DFT results

r²SCAN predicts that Y₂RhSi₃ (P6/mmm) has a λ at the reflectance dip of 390 nm and a reflectance at the dip minimum of 41 %. r2SCAN+U predicts that Ba₂CuWO₆ (I4/mmm) has a Néel temperature T_N of 37 K, a T_ord (mean field) of 79 K, a Curie-Weiss temperature θ_CW of -79 K, a width of the magnon spectrum of 41 meV and a maximum magnon propagation speed of 35 km/s. As measured, Ba2CuWO6 (I4/m) has a Néel temperature of 28 K (by muon spin rotation, on a powder). r²SCAN predicts that Li₆Hg₃Tl (P2₁/m) has a ΔH_f of -0.33 eV per atom. r²SCAN predicts that Sr3Ge3Si (C2/m) has a ⟨q_Bader⟩(Sr) of 1.31 e, a ⟨q_Bader⟩(Ge) of -1.13 e and a ⟨q_Bader⟩(Si) of -0.54 e. r2SCAN+U gives Rb₂MnO₄ (Pnma) a square root of the a-axis mean-square displacement of Rb at 298 K of 0.134 Å, a root mean square displacement (RMSD) of Rb along the crystallographic b axis at 298 K of 0.142 Å, a Rb c-axis RMS displacement at 298 K of 0.145 Å, a square root of the a-axis mean-square displacement of Mn at 298 K of 0.109 Å, a root mean square displacement (RMSD) of Mn along the crystallographic b axis at 298 K of 0.114 Å and a Mn c-axis RMS displacement at 298 K of 0.112 Å. PBEsol gives Zr₃O₂ (Amm2) a volume per atom of 14.8 Å³ per atom. r²SCAN gives layered perovskite NaLaTiO₄ a ΔH_f of -3.26 eV per atom. PBEsol predicts that CuIn₂S₄ (I-4) has a volume per atom of 22.4 Å³ per atom.